Crystal	Symmetry	Case	Functional	Remark	Result	expt.
AlSb–Al0.5625Ga0.4375Sb heterointerface (substrate: InAs(001))	-	-	HSE06+SOC	-	electron barrier from the first layer into the second 0.005 eV; hole barrier from the first layer into the second -0.201 eV; theoretical first layer's gap 1.419 eV; theoretical second layer's gap 1.224 eV	-
strontium hexahydroxocuprate(II) (Sr2Cu(OH)6)	P21/c	-	r2SCAN+U	-	Curie Weiss temperature -0.69 K	-
Zr6ON2	Pnnm	(102) surface	DFT (r2SCAN)	-	work function 2.9 eV	-
Co4Cr2O9	Pbcn	-	DFT (r2SCAN)	-	largest atomic moment 2.28 μB; magnetisation 0.00 T; lead of parallel spins over the best other order -35 meV per magnetic atom	-
CuPd(110) on Al2O3(0001) (corundum structure)	-	-	r2SCAN+rVV10 with HSE06 band edges	-	electron barrier 5.25 eV	-
Mg3Mo2F12 (magnesium molybdenum fluoride)	P-421m	-	DFT (r2SCAN)	-	density 3.87 g/cm³; energy above competing phases 42 meV/atom; cohesive energy 4.79 eV/atom	-
InVSe2 (indium vanadium selenide)	P-6m2	(11-20) surface, 9.8 Å slab	DFT (r2SCAN)	-	surface energy 0.7 J/m2	-
Pb3O5 (lead oxide)	Cmce	-	DFT (r2SCAN)	-	mean Bader basin volume (Pb) 17.2 Å³; mean Bader basin volume (O) 14.1 Å³	-
Pd13Te2	C2/m	-	r2SCAN, from the optical spectrum	-	plasma energy of the free electrons 3.50 eV	-
BaAl2Ge2O8	P-3	-	rigid-ion Morse (force field)	-	volume 15 Å³/atom	BaAl2Ge2O8 (C2/c): volume = 15.11 Å³/atom (diffraction)
Mg6ZnGa5	Cmmm	-	DFT (r2SCAN)	-	formation energy -0.1 eV/atom	-
MgV2O6	Amm2	-	r2SCAN shifted to the HSE06 gap	-	refractive index at 589 nm (along a) 2.04; refractive index at 589 nm (along b) 1.86; refractive index at 589 nm (along c) 2.03	-
Ca2MnTaO6	P-1	-	r2SCAN+U	-	formation energy -3.1 eV/atom	-
fischesserite Ag3AuSe2	-	-	DFT (r2SCAN)	-	isochoric specific heat at 298 K 0.216 J/(g K)	-
Sr3Sc2O7 (strontium scandium oxide)	I4/mmm	-	MACE-MPA-0 (machine-learned potential)	-	volume 15 Å³/atom	-
Ir4B (iridium boride)	R-3m	-	WC	-	density of states within about 0.2 eV of the Fermi level 0.932 states/eV per atom	-
Ba-Zn-In compound Ba4Zn3In	I4/mmm	-	DFT (r2SCAN)	-	elastic constant (C11) 45.5 GPa; elastic constant (C12) 8.2 GPa; elastic constant (C13) 15.4 GPa; elastic constant (C33) 39.1 GPa; elastic constant (C44) 18.4 GPa; elastic constant (C66) 12.2 GPa	-
SnSi3Ge6	Cm	pressurized to 2 GPa	DFT (r2SCAN)	-	theoretical smallest direct gap 0.792 eV	-
Mg2CdSeS2	Cmc21	(110) surface	r2SCAN+rVV10	-	surface energy 0.6 J/m2	-
Bi10Mo3O24 (bismuth molybdenum oxide)	C2	vacant bismuth site (Va_{Bi}), multiplicity 4, Wyckoff letter c, fractional position 0.24, 0.48, 0.81	hybrid DFT (HSE06)	further charges may be stable	transition level above valence band (+1/-3) 1.69 eV; transition level below conduction band (+1/-3) 2.13 eV	-
Nb2Hf2S7Te	Pm	-	r2SCAN+D3(BJ)	-	bulk modulus 43 GPa	-
lutetium oxide fluoride (LuOF)	P4/nmm	-	DFT (r2SCAN)	-	density 9.21 g/cm³; energy above competing phases 38 meV/atom; cohesive energy 6.79 eV/atom	-
TeSe	Cmcm	-	r2SCAN+rVV10	-	resistivity times mean free path along worst axis 9.66 ×10⁻¹⁶ Ω m²	-
MoRh2Al	P4/mmm	-	PET-MAD-S 1.6 (machine-learned potential)	without LO-TO splitting	highest zone-center phonon frequency 343 cm-1	-
C14H4S12	P-1	-	DD-r2SCANH	-	theoretical smallest direct gap 2.985 eV	-
CaCuMgF6 (calcium copper magnesium fluoride)	C2/c	-	r2SCAN+U	-	volume 13 Å³/atom	-
quartz (silicon(IV) oxide)	P3221	platinum interstitial defect (Pt_{i})	DD-RSH-CAM	further charges may be stable	transition level above valence band (0/-2) 8.58 eV; transition level below conduction band (0/-2) 2.36 eV	-
LiCe2Br6 (lithium cerium bromide)	C2/m	-	r2SCAN+rVV10	-	nearest neighbours (Li–Br) 2.50 Å; nearest neighbours (Ce–Br) 3.02 Å	-
Sc-Hf compound ScHf3	P63/mmc	-	Eliashberg theory (on r2SCAN's linear response, with PBEsol's spin-orbit correction)	-	Sommerfeld coefficient γ in r2SCAN, with any correction for spin-orbit coupling 8.33 mJ/(mol K²); superconducting temperature by anisotropic Eliashberg theory in r2SCAN, with any correction for spin-orbit coupling 0.0 K; electron-phonon coupling λ 0.34; superconducting temperature by isotropic Eliashberg theory 0.0 K; product of λ and the phonons' mean square energy in r2SCAN, with any correction for spin-orbit coupling 77 meV²; logarithmic mean energy of the phonons that couple in r2SCAN, with any correction for spin-orbit coupling 13.0 meV	-
Y2RuNi3P4 (yttrium ruthenium nickel phosphide)	P-4m2	neutral interstitial phosphorus (P_{i}), supercell size: 30 atoms	HSE12s	-	density of states within about 0.4 eV of the Fermi level 0.313 states/eV per atom	-
InGa4BAs6	P-4m2	neutral vacant arsenic site (Va_{As}) (next to 2 B and 2 Ga), supercell size: 24 atoms	hybrid DFT (HSE06)	-	net spin moment of the cell 1 μB; largest spin moment on one atom 0.214 μB; theoretical gap between filled and empty levels 0.065 eV	-
chromic anhydride (CrO3)	Ama2	n-type conduction	HSE06+SOC	The electrons are so heavy that they may hop rather than move in bands, which the calculation assumes	highest power factor over relaxation time (300 K) 16 ×10¹⁰ W/(m K² s); highest power factor over relaxation time (600 K) 22 ×10¹⁰ W/(m K² s); highest power factor over relaxation time (900 K) 23 ×10¹⁰ W/(m K² s)	-